{"compound": "Ba3 Bi1 Sn8", "space_group": "No. 156", "method": "DFT (r2SCAN)", "EFG tensor eigenvalue V_zz for Bi [×10²¹ V/m²]": 47.9, "asymmetry parameter of the electric field gradient at Bi": 0.00, "abs(C_Q) for Bi [MHz]": 489, "highest-frequency Bi NQR line [MHz]": 81.5}
{"compound": "Be4Zn3CdSe8", "space_group": "P1", "method": "OFR2", "conduction-band effective mass [m_e]": 0.19}
{"compound": "C4 F12 O5 Sb2", "space_group": "No. 15", "system": "under 2 GPa pressure", "method": "DD-PBE0", "calculated minimum direct band gap [eV]": 9.112}
{"compound": "C18H18ClNO", "space_group": "No. 2", "method": "r²SCAN with spin–orbit coupling", "bandgap (r2SCAN, SOC included) [eV]": 3.07}
{"compound": "ScNi2Ga/diamond(100) Schottky junction", "method": "DFT (r2SCAN)", "interface energy [J/m2]": 3.55}
{"compound": "Pt1 Sc2", "space_group": "No. 62", "method": "DFT (r2SCAN)", "shear modulus G [GPa]": 28.7, "elastic modulus [GPa]": 78.4, "transverse contraction ratio": 0.37, "ρ_calc [g cm⁻³]": 7.75, "B [GPa]": 95.4, "universal anisotropy factor A_U": 0.31}
{"compound": "Fe1 O24 P6 Ti4", "space_group": "No. 5", "method": "r²SCAN+U", "saturation magnetisation μ_0M_s [T]": 0.10}
{"compound": "Al3 Hf3 N1", "space_group": "No. 227", "method": "DFT (r2SCAN)", "calculated band gap [eV]": 0.00}
{"compound": "K3 Pm1 Tb2 Te6", "space_group": "No. 12", "method": "hybrid DFT (HSE06)", "remark": "4f levels left out", "calculated direct band gap [eV]": 2.53, "calculated band-gap energy (incl. SOC) [eV]": 1.58, "calculated smallest direct gap including spin–orbit coupling (SOC) [eV]": 2.40}
{"compound": "Co1 Cu1 O7 V2", "space_group": "No. 1", "method": "r²SCAN+U", "formation enthalpy [eV atom⁻¹]": -1.87}
{"compound": "As2 Ba1 Li4", "space_group": "No. 166", "method": "DFT (r2SCAN)", "conduction-band effective mass [m_e]": 0.46}
{"compound": "ZrTiMo2Si4", "space_group": "Pm", "method": "hybrid DFT (HSE06)", "near-Fermi-level density of states (DOS, window half-width ≈ 0.2 eV) [states/eV per atom]": 0.258}
{"compound": "MnFe4B2P", "space_group": "I4/mcm", "method": "DFT (r2SCAN)", "maximum on-site magnetic moment [μB]": 2.69, "saturation magnetisation μ_0M_s [T]": 1.67, "spin polarization ratio at the Fermi energy (absolute value) [%]": 23, "lowest energy among non-FM spin configurations, referenced to FM [meV per magnetic atom]": 25, "measured": "MnFe4B2P (alloy, tetragonal Cr5B3 type, I4/mcm): saturation moment per atom = 0.9387 μB (5 K, SQUID magnetometry)"}
{"compound": "Ni5 Pd1", "space_group": "No. 12", "method": "MACE-MPA-0 (machine-learned potential)", "formation enthalpy [eV atom⁻¹]": 0.03}
{"compound": "As1 Ba1 Mn1", "space_group": "No. 129", "system": "cell parameters taken from BaMnP", "method": "MS2", "near-Fermi-level density of states (DOS, window half-width ≈ 0.2 eV) [states/eV per atom]": 0.541, "spin polarization near the Fermi level [%]": -34.84, "largest atomic spin magnetic moment [μB]": 2.059}
{"compound": "TaVSi", "space_group": "P-62m", "method": "DFT (r2SCAN)", "unscreened plasma energy of the conduction electrons [eV]": 1.77, "smallest principal Drude plasma energy ħω_p [eV]": 1.65, "energy of the lowest plasmon mode [eV]": 20.72, "solar absorptance of an opaque sample [%]": 43, "luminous transmittance T_lum for a 10 nm thin film [%]": 15, "spectral width of the indefinite-permittivity range [eV]": 0.00}